Compound  Space group  Case  Method  Remark  Result  measured
ScAuIn  P63/mmc  -  r²SCAN  -  CIE L* 80; CIELAB a* -2; CIELAB b* 7; C* (CIELAB color) 7  -
Rh$_{4}$PdPt$_{3}$  C2/m  -  r²SCAN  metallic, and in good metals electrons carry most of the heat  K/μ 2.36; longitudinal elastic wave velocity (v$_{l}$) 5.00 km s⁻¹; sound velocity v$_{T}$ (shear mode) 2.60 km s⁻¹; average acoustic velocity 2.91 km s⁻¹; Debye temperature (Θ$_{D}$) 356 K; κ$_{min}$ 0.96 W/m-K  -
MgB$_{2}$C$_{2}$  I4/mcm  -  r²SCAN  -  cell volume per atom 9 Å³/atom  -
ZrSiC2  P63mc  -  PET-OMat-S (machine-learned potential)  -  cell volume per atom 14 Å³/atom  -
ordered AlAs$_{0.5}$Sb$_{0.5}$  P3m1  -  r²SCAN+rVV10  -  cell volume per atom 26 Å³/atom  -
LaPdIn  P-62m  (20-21) surface  r²SCAN  -  surface energy σ 1.0 J/m2  -
sarcopside-type tribasic magnesium phosphate  -  valence-band holes  HSE06 + spin-orbit coupling  The holes are so heavy that they may hop rather than move in bands, which the calculation assumes  maximum PF/τ at room temperature 15 ×10¹⁰ W/(m K² s); maximum PF/τ at 600 K 18 ×10¹⁰ W/(m K² s); maximum PF/τ at 900 K 18 ×10¹⁰ W/(m K² s)  -
zinc-blende boron monophosphide  F-43m  -  PBE  -  highest Γ-point phonon frequency including LO-TO splitting 805 cm-1; wavenumber of the LO mode at the zone centre 805 cm-1  zone-centre LO phonon = 103.4 meV (zincblende, 300 K, Raman)
scandium sesquisulfide (Sc$_{2}$S$_{3}$)  C2/m  -  r²SCAN  -  calculated bandgap energy 1.3 eV  Sc2S3 (Fddd): band gap = 2.53 eV (powder, diffuse reflection spectroscopy)
rhombohedral GeTe (11-20)/monoclinic ZrS$_{3}$ (001) heterointerface  -  -  r²SCAN+rVV10 with HSE06 band edges  -  ΔE$_{v}$ (film relative to the substrate) 1.84 eV; ΔE$_{c}$ (film relative to the substrate) 0.580 eV  -
CsCoGe$_{2}$O$_{6}$  P-31m  -  r²SCAN+U  -  bulk modulus B$_{0}$ 77 GPa  -
cubic KZnF$_{3}$ (100)/tetragonal MgSiAs$_{2}$ (001) heterointerface  -  -  r²SCAN+rVV10 with HSE06 band edges  -  ΔE$_{v}$ (film relative to the substrate) -3.28 eV; ΔE$_{c}$ (film relative to the substrate) 1.34 eV  -